Calculations on Na6Sn2S7 in C2/c with r²SCAN yield an enthalpy of formation of -1.09 eV per atom.

With r²SCAN, we obtain for PtCu<sub>6</sub> in R-3m, No. 166 an enthalpy of formation of -0.05 eV per atom.

Calculations on Ni3Sn-type Mg<sub>3</sub>Cd with BEEF-vdW yield an enthalpy of formation of -0.06 eV per atom. In experiments on it, the formation enthalpy is -22.6 kJ/mol for Mg3Cd (DO19).

With r²SCAN, we obtain for Y<sub>6</sub>ReO<sub>12</sub> in R-3, No. 148 an enthalpy of formation of -3.47 eV per atom.

Calculations on ScNi<sub>4</sub>Sb in F-43m, No. 216 with r²SCAN yield an enthalpy of formation of -0.34 eV per atom.

With B3LYP, we obtain for LuNi<sub>2</sub>B<sub>2</sub>C in I4/mmm, No. 139 an enthalpy of formation of -0.48 eV per atom.

Calculations on alpha-V<sub>2</sub>O<sub>5</sub> in Pmmn, No. 59 with r2SCAN+rVV10 yield an enthalpy of formation of -2.51 eV per atom. When it is measured, the formation enthalpy is -1550 kJ/mol (298 K, Kubaschewski thermochemical tables).

With r2SCAN+U, we obtain for LiMo<sub>3</sub>O<sub>4</sub>(PO<sub>4</sub>)<sub>3</sub> in P-1, No. 2 an enthalpy of formation of -2.24 eV per atom.

Calculations on Y<sub>3</sub>PtAl<sub>3</sub> in C2/m, No. 12 with r²SCAN yield an enthalpy of formation of -0.77 eV per atom.

With r²SCAN, we obtain for La<sub>4</sub>ZnSn<sub>8</sub> in Pmm2, No. 25 an enthalpy of formation of -0.68 eV per atom.

Calculations on Cu<sub>4</sub>AsN<sub>7</sub> in R3, No. 146 with vdW-DF-C09 (remark: doubtful: it includes the strain energy of another functional's geometry) yield an enthalpy of formation of 0.33 eV per atom.

Calculations on SrAuSb in P-6m2, No. 187 with r²SCAN yield an enthalpy of formation of -0.98 eV per atom.

With SevenNet-l3i5 (machine-learned potential), we obtain for Mn<sub>2</sub>As<sub>5</sub>P<sub>3</sub> in P1, No. 1 an enthalpy of formation of -0.19 eV per atom.

Calculations on ZrTaSi in I4/mmm, No. 139 with PBEsol yield an enthalpy of formation of -0.76 eV per atom.

Calculations on Y2RuIr3P4 in P-4m2 with r²SCAN yield an enthalpy of formation of -1.13 eV per atom.

Calculations on Mg2Zr2Zn in I4/mmm with MACE-MPA-0 (machine-learned potential) yield an enthalpy of formation of -0.10 eV per atom.

With revTPSS, we obtain for Cr2GeC MAX phase in P63/mmc an enthalpy of formation of -0.15 eV per atom.

With r2SCAN+U, we obtain for kieserite-type CoSO<sub>4</sub>·H<sub>2</sub>O an enthalpy of formation of -1.43 eV per atom. In experiments on it, the formation enthalpy is -1199 kJ/mol for CoH2SO5 (298.15 K, compiled experimental value).

Calculations on Cs<sub>2</sub>SrSnI<sub>6</sub> in P2<sub>1</sub>/c, No. 14 with r²SCAN yield an enthalpy of formation of -1.48 eV per atom.

With r²SCAN, we obtain for La<sub>2</sub>Ni in C2/m, No. 12 an enthalpy of formation of -0.19 eV per atom.

Calculations on Ni3MoTe4 in P-43m with r²SCAN yield an enthalpy of formation of -0.18 eV per atom.

Calculations on IrRh3 in P4/mmm with HSE06 (remark: doubtful: it includes the strain energy of another functional's geometry) yield an enthalpy of formation of 0.00 eV per atom.

Calculations on K2ScGaBr6 in R-3 with r2SCAN+rVV10 yield an enthalpy of formation of -1.67 eV per atom.

Calculations on NaLa<sub>2</sub>S<sub>3</sub> in Immm, No. 71 with r2SCAN+rVV10 yield an enthalpy of formation of -2.23 eV per atom.